Computed values

HfSnF6 (P2/c)
functional: r²SCAN+rVV10
in-plane conduction-band effective mass: 0.85 m_0
DOS effective mass m<sub>d</sub>* of the conduction band: 2.5 m_0
300 K effective density of conduction-band states N<sub>C</sub>: 9.8e+19 cm^-3
energy separation between the two lowest conduction bands: 0.81 eV
valence-band hole effective mass: 1.7 m_0
m<sub>h</sub>* (∥ layers): 1.5 m_0

Al<sub>3</sub>BN<sub>2</sub>As<sub>2</sub> (P3m1), constrained to the Al<sub>3</sub>BN<sub>2</sub>P<sub>2</sub> lattice
functional: HISS
DOS near E<sub>F</sub> (about ±0.2 eV): 0.040 states/eV per atom

La<sub>26</sub>Al<sub>14</sub>O<sub>60</sub> glass
functional: r²SCAN+rVV10
remark: a learned potential made the glass; this method failed its lab check; its conductivities tend to be low
k<sub>AF</sub> (T = 600 K): 0.829 W m⁻¹ K⁻¹

Li<sub>2</sub>Pd (P6/mmm), p-type conduction
functional: HSE06 + SOC
thermoelectric power at 900 K and a carrier density of 1e+18 cm⁻³: -9 μV K⁻¹
thermoelectric power at 900 K and a carrier density of 1e+19 cm⁻³: -9 μV K⁻¹
thermoelectric power at 900 K and a carrier density of 1e+20 cm⁻³: -9 μV K⁻¹
thermoelectric power at 900 K and a carrier density of 1e+21 cm⁻³: -9 μV K⁻¹

PdAuSb<sub>2</sub> (P-3m1)
functional: LDA
calculated energy band gap: 0.00 eV

Ta<sub>4</sub>FeCo (I422)
functional: r2SCAN
shear elastic modulus: 72.3 GPa
elastic modulus (E): 195 GPa
Poisson's ratio: 0.35
crystal density: 14.9 g/cm^3
hydrostatic bulk modulus: 212 GPa
A^U: 0.04

TaTi (P-6m2), superlattice with 3/3 periodicity
functional: r2SCAN
DOS near E<sub>F</sub> (about ±0.4 eV): 1.297 states/eV per atom

RbK2AlP2 (Ibam, orthorhombic)
functional: r²SCAN+rVV10
magnitude of C<sub>Q</sub>(K): 4.93 MHz
frequency of the uppermost K NQR line: 2.64 MHz
V<sub>zz</sub> at the Al nucleus: -0.34 ×10²¹ V/m²
(V<sub>xx</sub> − V<sub>yy</sub>)/V<sub>zz</sub> at the Al site: 0.78
magnitude of C<sub>Q</sub>(Al): 1.19 MHz
frequency of the uppermost Al NQR line: 0.326 MHz

NaLiYCl<sub>5</sub> (C2/c)
functional: r²SCAN + SOC
r²SCAN energy gap with spin-orbit interaction: 5.41 eV

La2PtGa7 (P4mm)
functional: r2SCAN
shear elastic modulus: 38.2 GPa
elastic modulus (E): 99.8 GPa
Poisson's ratio: 0.30
crystal density: 7.91 g/cm^3
hydrostatic bulk modulus: 85.0 GPa
A^U: 0.17

MnFe<sub>4</sub>Si<sub>3</sub> (Amm2)
functional: r2SCAN
remark: the magnetic order is undecided
site magnetic moment (max.): 3.17 Bohr magnetons
net magnetization: 1.32 T
absolute spin polarisation at the Fermi level: 54 %
ferromagnetic stabilization energy relative to the lowest competing magnetic order: 1 meV per magnetic atom
experiment: MnFe4Si3 (alloy, P63/mcm): saturation moment per atom 0.9523 μB (20 K, vibrating-sample magnetometry)

Fe2NNiPt (#123), at a pressure of 10 GPa
functional: HSE06
magnetic moment per atom: 1.38 μ_B/atom

NbFeB (P-62m)
functional: r2SCAN
shear elastic modulus: 169 GPa
elastic modulus (E): 410 GPa

TlHgInF<sub>2</sub> (P2<sub>1</sub>/m)
functional: HSE06
calculated E<sub>g</sub> (direct): 0.78 eV
bandgap calculated with spin–orbit coupling (SOC): 0.11 eV
calculated spin-orbit-corrected direct band-gap energy: 0.73 eV

Rb<sub>3</sub>Ce<sub>2</sub>BiTe<sub>6</sub> (C2/m)
functional: r²SCAN+rVV10
m<sub>e</sub>*: 44.00 m_0

GdClF<sub>2</sub> (Cmcm)
functional: r2SCAN
DOS effective mass m<sub>d</sub>* of the conduction band: 30 m_0
300 K effective density of conduction-band states N<sub>C</sub>: 4.2e+21 cm^-3
energy of the next same-spin conduction band above the lowest conduction band: 0.00 eV
energy of the opposite-spin conduction band minimum above the CBM: 1.41 eV
valence-band hole effective mass: 2.4 m_0
hole density-of-states effective mass: 5.8 m_0